Calculated properties

At the r2SCAN level, tetragonal SrMg2Si2 (I4/mmm, #139) (remark: metallic, and in good metals electrons carry most of the heat) shows an electronic thermal conductivity by Wiedemann Franz at 300 K of 16 W/(m K), a bulk over shear modulus of 1.29, a longitudinal sound speed of 6.34 km/s, a transverse sound speed of 3.92 km/s, a mean sound speed of 4.32 km/s, a Debye temperature of 455 K and a minimum lattice thermal conductivity of 0.99 W/(m K).

According to r2SCAN, tetragonal Y2MgAg (P4/mmm, #123) (remark: metallic, and in good metals electrons carry most of the heat) has an electronic thermal conductivity by Wiedemann Franz at 300 K of 18 W/(m K), a bulk over shear modulus of 2.07, a longitudinal sound speed of 4.15 km/s, a transverse sound speed of 2.25 km/s, a mean sound speed of 2.51 km/s, a Debye temperature of 254 K and a minimum lattice thermal conductivity of 0.55 W/(m K).

According to r2SCAN, hexagonal Nb3S4 (P6_3/m, #176) (at 300 kelvin) (remark: metallic, and in good metals electrons carry most of the heat; the lattice part leaves out scattering by electrons, so may be too high) has an electronic thermal conductivity by Wiedemann Franz at 300 K of 1.9 W/(m K), a lattice thermal conductivity of 8.2 W/(m K), an isotopically pure lattice thermal conductivity of 8.3 W/(m K), a lattice thermal conductivity in 100 nm grains of 5.4 W/(m K), a lattice thermal diffusivity of 4.4 mm²/s, an isochoric heat capacity of 1.86 MJ/(m³ K) and a heat capacity weighted anharmonic linewidth percent of frequency of 0.74.

At the r2SCAN level, orthorhombic ZrTi3N4 (Cmmm, #65) (remark: metallic, and in good metals electrons carry most of the heat) shows an electronic thermal conductivity by Wiedemann Franz at 300 K of 35 W/(m K), a bulk over shear modulus of 1.55, a longitudinal sound speed of 9.40 km/s, a transverse sound speed of 5.53 km/s, a mean sound speed of 6.13 km/s, a Debye temperature of 843 K and a minimum lattice thermal conductivity of 2.4 W/(m K).

At the r2SCAN level, rhombohedral Nd3Pt2 (R-3, #148) (remark: metallic, and in good metals electrons carry most of the heat) shows an electronic thermal conductivity by Wiedemann Franz at 300 K of 3.5 W/(m K), a bulk over shear modulus of 5.60, a longitudinal sound speed of 2.95 km/s, a transverse sound speed of 1.12 km/s, a mean sound speed of 1.27 km/s, a Debye temperature of 127 K and a minimum lattice thermal conductivity of 0.33 W/(m K).

At the r2SCAN level, hexagonal TaReSi (P-62m, #189) (remark: metallic, and in good metals electrons carry most of the heat) shows an electronic thermal conductivity by Wiedemann Franz at 300 K (PBEsol) of 4.6 W/(m K), a bulk over shear modulus of 2.18, a longitudinal sound speed of 5.48 km/s, a transverse sound speed of 2.92 km/s, a mean sound speed of 3.26 km/s, a Debye temperature of 396 K and a minimum lattice thermal conductivity of 1.0 W/(m K). Experiment gives TaReSi (orthorhombic TiFeSi type, Ima2) a Debye temperature of 338 K (ceramic, calorimetric, low-temperature specific heat).

According to r2SCAN, tetragonal Sm2InGe2 (P4/mbm, #127) (remark: metallic, and in good metals electrons carry most of the heat) has an electronic thermal conductivity by Wiedemann Franz at 300 K of 14 W/(m K), a bulk over shear modulus of 1.84, a longitudinal sound speed of 3.96 km/s, a transverse sound speed of 2.22 km/s, a mean sound speed of 2.47 km/s, a Debye temperature of 256 K and a minimum lattice thermal conductivity of 0.56 W/(m K).

At the r2SCAN level, Sc4AsSe3 (I4/mmm) (remark: metallic, and in good metals electrons carry most of the heat) shows an electronic thermal conductivity by Wiedemann Franz at 300 K (PBEsol) of 28 W/(m K), a bulk over shear modulus of 1.70, a longitudinal sound speed of 5.59 km/s, a transverse sound speed of 3.21 km/s, a mean sound speed of 3.57 km/s, a Debye temperature of 388 K and a minimum lattice thermal conductivity of 0.89 W/(m K).

According to r2SCAN, BaCaAu2 (P4/mmm) (remark: metallic, and in good metals electrons carry most of the heat) has an electronic thermal conductivity by Wiedemann Franz at 300 K of 32 W/(m K), a bulk over shear modulus of 2.46, a longitudinal sound speed of 2.81 km/s, a transverse sound speed of 1.44 km/s, a mean sound speed of 1.62 km/s, a Debye temperature of 160 K and a minimum lattice thermal conductivity of 0.35 W/(m K).

According to r2SCAN, Sc2Pt (Pnma) (remark: metallic, and in good metals electrons carry most of the heat) has an electronic thermal conductivity by Wiedemann Franz at 300 K of 6.4 W/(m K), a bulk over shear modulus of 3.38, a longitudinal sound speed of 4.18 km/s, a transverse sound speed of 1.92 km/s, a mean sound speed of 2.17 km/s, a Debye temperature of 236 K and a minimum lattice thermal conductivity of 0.60 W/(m K).

At the r2SCAN level, tetragonal Os2Al3 (I4/mmm, #139) (remark: metallic, and in good metals electrons carry most of the heat) shows an electronic thermal conductivity by Wiedemann Franz at 300 K of 55 W/(m K), a bulk over shear modulus of 1.68, a longitudinal sound speed of 5.93 km/s, a transverse sound speed of 3.42 km/s, a mean sound speed of 3.79 km/s, a Debye temperature of 473 K and a minimum lattice thermal conductivity of 1.2 W/(m K).

At the r2SCAN level, orthorhombic La2Cu2Sn (Cmmm, #65) (remark: metallic, and in good metals electrons carry most of the heat) shows an electronic thermal conductivity by Wiedemann Franz at 300 K (PBEsol) of 10 W/(m K), a bulk over shear modulus of 2.80, a longitudinal sound speed of 3.63 km/s, a transverse sound speed of 1.79 km/s, a mean sound speed of 2.01 km/s, a Debye temperature of 206 K and a minimum lattice thermal conductivity of 0.48 W/(m K).

At the r²SCAN+rVV10 level, cubic PtBi2 (remark: metallic, and in good metals electrons carry most of the heat) shows an electronic thermal conductivity by Wiedemann Franz at 300 K (r2SCAN) of 33 W/(m K), a bulk over shear modulus of 2.80, a longitudinal sound speed of 3.29 km/s, a transverse sound speed of 1.62 km/s, a mean sound speed of 1.82 km/s, a Debye temperature of 184 K and a minimum lattice thermal conductivity of 0.42 W/(m K). In the lab, it shows a Debye temperature of 199 K (cubic beta phase, single crystal, calorimetric, relaxation calorimetry).

According to r2SCAN, L21 YPd2In (remark: metallic, and in good metals electrons carry most of the heat) has an electronic thermal conductivity by Wiedemann Franz at 300 K of 33 W/(m K), a bulk over shear modulus of 3.33, a longitudinal sound speed of 4.20 km/s, a transverse sound speed of 1.95 km/s, a mean sound speed of 2.19 km/s, a Debye temperature of 244 K and a minimum lattice thermal conductivity of 0.63 W/(m K).